Simulation summary

With HSE06, we obtain for C12H11ClN4O2 (P-1) a calculated energy gap of 3.69 eV.
With HSE06, we obtain for AgScF₄ (P2₁/c) a calculated energy gap of 4.25 eV.
With r²SCAN, we obtain for Cs2InAs (Amm2) a calculated energy gap of 0.41 eV.
With r²SCAN0, we obtain for ordered Ge₀.₂₅Si₀.₇₅ (Cmcm) ((001) plane strained biaxially by -2.25%) a calculated energy gap of 1.51 eV.
With r²SCAN, we obtain for Pd₄Sn (Cmmm) a calculated energy gap of 0.00 eV.
Calculations on Hf3Ti3Mo2WCu3 (Imm2) with HSE06 yield a calculated energy gap of 0.00 eV.
Calculations on BaS₂ (Immm) with r²SCAN+rVV10 yield a calculated energy gap of 1.20 eV. Experimentally, BaS2 (C2/c) has a band gap of 2.72 eV (nanostructure, diffuse reflectance).
Calculations on Sb₂S₂Te (R-3m) ((0001) plane strained biaxially by -1.5%) with PBEsol+D3 yield a calculated energy gap of 0.35 eV.
Calculations on KMg₄Sb₃ (P4/mmm) with HSE06 yield a calculated energy gap of 1.16 eV.
With DD-PBE0, we obtain for CsGeSbBr₆ (P312) a calculated energy gap of 4.20 eV.
With HSE06, we obtain for SrYCuS₃ (Pnma) a calculated energy gap of 2.23 eV.
With r²SCAN+rVV10, we obtain for Ba₂YAg₃Bi₄ (P-4m2) a calculated energy gap of 0.00 eV.
With HSE06, we obtain for Ag₂CdF₄ (Cmmm) a calculated energy gap of 2.36 eV.
Calculations on LaAuSi₃ (P2/m) with r²SCAN yield a calculated energy gap of 0.00 eV.
Calculations on Cu2GaSe2S (Cc) with HSE06 yield a calculated energy gap of 0.00 eV.
Calculations on Mn₄CrS₈ (R-3m) with HSE06 yield a calculated energy gap of 0.00 eV.
With HSE06, we obtain for NiGaCr₄S₈ (F-43m) a calculated energy gap of 1.42 eV.
With GW (G0W0 from r²SCAN), we obtain for Cs2Li2TiO4 (P-1) a calculated energy gap of 6.51 eV.
Calculations on CeNbO₄I (C2/m) with HSE06 yield a calculated energy gap of 0.00 eV.
With GW (G0W0 from HSE06), we obtain for CdZnSn₂Sb₄ (I-4) (start: HSE06) a calculated energy gap of 0.35 eV.
Calculations on FeSi-type RuSi (P2₁3) (uniaxially strained by -3% along [001]) with HSE06 yield a calculated energy gap of 0.58 eV. When unstrained RuSi (P213) is measured, the band gap is 0.26 eV (electrical transport).
With r²SCAN+rVV10, we obtain for C₂₈H₃₄N₄O₄ (P-1) a calculated energy gap of 2.62 eV.
Calculations on Mo₄O₁₁ (Pc) with HSE06 yield a calculated energy gap of 0.67 eV.
Calculations on Nb₂Al₃Pt₃ (Pmmm) (superlattice, 1/1 stacking) with HSE06 yield a calculated energy gap of 0.00 eV.
With r²SCAN+rVV10, we obtain for CeTeSe (Immm) a calculated energy gap of 0.00 eV.
Calculations on CsCuZrS₃ (Cmcm) (at the r²SCAN equilibrium geometry) with HLE17 yield a calculated energy gap of 0.96 eV. As measured, CsCuZrS3 (Cmcm) has a band gap of 1.42 eV (diffuse reflectance).
With PBEsol, we obtain for CoNiC2 (Amm2) (on the lattice of CoNiB2) a calculated energy gap of 0.00 eV.
With r²SCANh, we obtain for Zn₇SeTe₆ (R3m) a calculated energy gap of 1.76 eV.
With HSE06, we obtain for YThAu₂InSn (P-4m2) a calculated energy gap of 0.33 eV.
With PBEsol, we obtain for CrIr₂ (Cmcm) a calculated energy gap of 0.00 eV.
With HSE06, we obtain for Ni₂CoTi₃(PO₄)₆ (P1) a calculated energy gap of 2.43 eV.
Calculations on Pb₃Bi(PO₄)₃ (Cc) with HSE06 yield a calculated energy gap of 5.08 eV.